Calculated properties

1. Sn–O glass (33.3 at.% Sn and 66.7 at.% O), C_O, mean over sites: HSE (remark: this method failed its lab check; a learned potential made the glass; only 2 of 6 sites gave a value) transition level ε(+2/+1) measured from the VBM 3.27 eV, transition level ε(+2/+1) measured down from the CBM -0.89 eV, transition level ε(+1/0) measured from the VBM 2.33 eV, transition level ε(+1/0) measured down from the CBM 0.05 eV, transition level ε(−1/−2) measured from the VBM 3.34 eV, transition level ε(−1/−2) measured down from the CBM -1.03 eV
2. Nb2TaTc3 in P4/mmm, No. 123: r²SCAN number of electrons in occupied 5d states per Ta atom 3.8, tantalum 5d band centre (filled states only, Fermi level at zero) -3.09 eV, number of electrons in occupied 4d states per Nb atom 4.1, niobium 4d band centre (filled states only, Fermi level at zero) -3.01 eV, number of electrons in occupied 4d states per Tc atom 6.1, technetium 4d band centre (filled states only, Fermi level at zero) -2.78 eV
3. Al2S4Zn in I-4, No. 82: HSE theoretical energy band gap 4.3 eV [experiment: Al2S4Zn (Fd-3m): band gap 3.5 eV (single crystal, 300 K, optical absorption edge)]
4. Mg2SnSiP4 in I-4: r²SCAN root-mean-square displacement of phosphorus along the c axis at 298 K 0.096 Å, root-mean-square displacement of phosphorus perpendicular to the c axis at 298 K 0.091 Å
5. Gd3Rb2S6Tl in C2/m, No. 12: r²SCAN E_form -2.0 eV/atom
6. Sb2Si2Y5 in Cmce, No. 64: r²SCAN+rVV10 G 39.0 GPa, elastic modulus (E) 97.5 GPa, Poisson's ratio (μ) 0.25, ρ 5.32 g cm⁻³, bulk modulus −V(∂P/∂V) 64.3 GPa, universal anisotropy index (5G_V/GR + KV/KR − 6) 0.73
7. AgAlMg2Te4 in I-42m, No. 121, v_Al^{0}, Al-rich: r²SCAN+rVV10 defect formation energy (no ionic relaxation) 4.25 eV, Δμ_tot 1 Bohr magnetons
8. Mg2O7V2 in P-1, No. 2, O_i: r²SCAN with HSE06 band edges ZPL energy for hole capture by the -2 charge state 2.68 eV, dFC (hole capture, initial charge state -2) 1.25 eV, average phonon energy for hole capture in charge state -2 38 meV, HR factor S, lower limit (h⁺ capture, charge state -2) 32.6, classical activation energy for non-radiative capture of a hole by the defect with charge -2 0.41 eV, PL peak position for radiative hole capture by the -2 charge state 1.43 eV
9. NbO4Yb in C2/c, No. 15: r²SCAN and HSE06 static relative permittivity 19
10. Ba2La3N3O3Sr in Cm, No. 8: MACE-MPA-0+D3(BJ) (machine-learned potential) polycrystalline transverse sound velocity 2.750 km/s, Debye temperature from elastic wave velocities 342.0 K
11. NbRu2Y2 in C2/c, No. 15: r²SCAN with the coupling to phonons electronic specific heat coefficient γ calculated with r2SCAN 14.79 mJ/(mol K²)
12. CuOSSc in P4/nmm, No. 129: GGA-PBEsol hole effective mass (harmonic mean over directions) 0.726 m_0, VRH shear modulus G 35.37 GPa, E_VRH 95.92 GPa, stiffness matrix element C11 218.0 GPa, stiffness matrix element C12 76.99 GPa
13. Ti0.56W0.24Al0.2 glass: r²SCAN (remark: a learned potential made the glass) mass density 7.642 g cm⁻³, average CN 12.4, mean bond length 2.869 Å, formation energy 0.00988 eV/atom
14. As2CaSr in P-62m, No. 189: r²SCAN ordinary refractive index 2.489, n (E ∥ c) 3.281
15. La4Al3O10 in I4/mmm: r²SCAN strain at ultimate tensile strength (UTS) 16 %, ideal strength under tension parallel to c 17.6 GPa
16. Br8Cs3GeTl3 in R-3m, No. 166: r²SCAN r²SCAN bandgap excluding SOC 3.29 eV
17. silicon yttrium boron oxynitride glass (Y/(Si+Y+B) = 0.35, B/(Si+Y+B) = 0.2, N/(N+O) = 0.5): r²SCAN+rVV10 (remark: a learned potential made the glass) ion-clamped dielectric constant 3.86, static dielectric constant 11.8
18. double perovskite IrLiO6Sm2: HSE (remark: 4f moments left out) largest unsigned sphere-projected magnetic moment among iridium sites 0.89 Bohr magnetons, largest unsigned sphere-projected magnetic moment among oxygen sites 0.18 Bohr magnetons
19. Y5SnSe5 in C2/m: r²SCAN+rVV10 CIELAB lightness L* 57, CIE a* 5, colour coordinate b* -1, C*ab 5
20. AlAs2Ga3P2 in Pmm2, No. 25, at 1 GPa: DD-r²SCANH theoretical min. direct gap 2.266 eV
21. BeF6InV in P1, No. 1: HSE largest unsigned sphere-projected magnetic moment among vanadium sites 1.49 Bohr magnetons
22. InBi in P63mc: HSE theoretical energy band gap 0.0 eV
23. CdNaO4V in Cmcm, No. 63, at 300 K: r²SCAN phonon frequency below which 50% of the heat is carried 59 cm⁻¹, phonon frequency below which 90% of the heat is carried 286 cm⁻¹
24. 1L-WS2 supported on Ir(110): r²SCAN+rVV10 work of adhesion W_adh for rigid separation 1.718 J/m2, equilibrium interlayer distance deq 2.178 Å, WF of the contact 4.891 eV
25. GeInPt2Sr(112) surface in P4/nmm, No. 129: r²SCAN surface energy σ 0.8 J/m2
26. AuCa3Ga3Ge2 in P-62m, No. 189: r²SCAN optical reflectivity R at 450 nm 59 %, optical reflectivity R at 550 nm 62 %, optical reflectivity R at 633 nm 57 %, optical reflectivity R at 650 nm 57 %
27. Cl3Eu3LiO4Si in Pmna, No. 53: r²SCAN effective electron mass in the a direction 0.47 m_0, electron m* (∥ c) 0.47 m_0, b-axis electron effective mass 0.55 m_0
28. Al2Ni3Si in P4/mmm, No. 123: GGA-PBEsol lowest optical-branch frequency at the BZ center (negative for an imaginary mode) 124.9 cm⁻¹
29. In2O5Sr2 in C2/m, No. 12, In_i, in the growth that favours it most: r²SCAN with HSE06 band edges E_form at the VBM (q = +3) -3.68 eV, E_form at the VBM (q = +1) 1.90 eV, E_form at the VBM (q = 0) 4.90 eV
30. Au4GaLa5 in P4/mmm, No. 123: r²SCAN ωp 4.02 eV, Fermi-surface rms average of vF 4.98 ×10⁵ m/s, product of resistivity and mean free path 16.6 ×10⁻¹⁶ Ω m², minimum plasma frequency 3.35 eV, Drude plasma energy (maximum over directions) 4.31 eV, ρ0λ along the best axis 15.0 ×10⁻¹⁶ Ω m²
31. LiMoO2 in R-3m, No. 166: r²SCAN+U cell volume per atom 10 Å^3/atom
32. Ca3Pd3Zn2 in Cmcm, No. 63: r²SCAN hyperbolic spectral bandwidth Δ(ħω) 0.00 eV, average imaginary part of the interband relative permittivity (800–2500 nm) 40